DFT results

## BeAu/silicon(111) stack
r2SCAN with HSE06 band edges results
remark: this method failed its lab check
electron barrier: 0.62 eV
hole barrier: 0.50 eV

## TaRhP (Pnma, #62), (001) surface plane, 10.7 Å thick layer
HISS results
density of states within about 0.2 eV of the Fermi level: 0.560 states/eV per atom

## In2SbP (I-42d, #122), p-type transport
r2SCAN + spin-orbit coupling results
remark: The undoped crystal's own electrons and holes change the coefficient by 10 μV/K or more up to 10¹⁸ per cm³ at 600 K and up to 10¹⁹ at 900 K, and the second set's often at heavier doping and lower temperature too. Those values, of which some even have their sign reversed, hang on the gap, and on giving electrons and holes the same relaxation time. r2SCAN usually makes a gap too narrow. HSE06 gives these bands a gap of 0.69 eV
Seebeck coefficient at 600 K (doping 1e+18 per cm³): 459 μV/K
Seebeck coefficient at 600 K (doping 1e+19 per cm³): 342 μV/K
Seebeck coefficient at 600 K (doping 1e+20 per cm³): 176 μV/K
Seebeck coefficient at 600 K (doping 1e+21 per cm³): 73 μV/K

## Li8Sb (P-3m1), (11-20) surface
DFT-r2SCAN results
work function: 3.24 eV

## Sn(IO3)4 (tin(IV) iodate) (P-1, #2), Sb at the Sn position
r2SCAN+rVV10 with HSE06 band edges results
emission width at 300 K (hole capture at charge -1): 0.63 eV

## In2WO6 (P4_2/mnm, #136), negative charge carriers (e⁻)
r2SCAN + spin-orbit coupling results
highest power factor over relaxation time (300 K): 3.7 ×10¹⁰ W/(m K² s)
highest power factor over relaxation time (600 K): 10 ×10¹⁰ W/(m K² s)
highest power factor over relaxation time (900 K): 18 ×10¹⁰ W/(m K² s)

## ScNi4Cd (F-43m)
DFT-r2SCAN results
energy of formation: -0.34 eV per atom

## hexagonal Y2Co17
DFT-r2SCAN results
nearest neighbours (Co–Co): 2.28 Å
nearest neighbours (Y–Co): 2.89 Å

## RbCrCl3 (C2/c, #15)
r2SCAN+U+rVV10 and HSE06 results
static permittivity: 6.7

## BaNb2O4 (Pbcm, #57)
DFT-r2SCAN results
highest polar longitudinal frequency: 680 cm-1

## V2O5 (vanadium pentoxide) (P4_2/m, #84)
r2SCAN+U+rVV10 results
volume: 11.1 Å³ per atom
experiment: V2O5 (Pmmn): volume 12.65 Å³/atom (diffraction)

## Nb12MoSn3 (Pmmm, #47)
DFT-r2SCAN results
plasma frequency: 2.67 eV
rms Fermi velocity: 2.49 ×10⁵ m/s
resistivity times mean free path: 18.6 ×10⁻¹⁶ Ω m²
lowest plasma frequency: 2.44 eV
highest plasma frequency: 2.84 eV
resistivity times mean free path along best axis: 17.5 ×10⁻¹⁶ Ω m²

## a-O-Zr-Al (18.2 at.% Zr and 18.2 at.% Al, balance O), Y at the Zr position
DFT-HSE06 results
remark: this method failed its lab check; a learned potential made the glass; the carrier often lies away from the defect
standard deviation over sites of the transition level above valence band (0/-1): 0.22 eV

## Cr2HfS4 (C2/m, #12)
r2SCAN + spin-orbit coupling results
spin magnetisation: 0.66 T

## MnPt3O6 (Cmmm, #65)
r2SCAN+U results
vibrational free energy (50 K): 72 meV/atom
vibrational free energy (100 K): 70 meV/atom
vibrational free energy (200 K): 62 meV/atom
vibrational free energy (298 K): 46 meV/atom
vibrational free energy (600 K): -36 meV/atom
vibrational free energy (1000 K): -200 meV/atom

## Lu3BiO4Br4 (I4mm, #107)
HSE06+D3(BJ) results
energy of formation: -2.70 eV per atom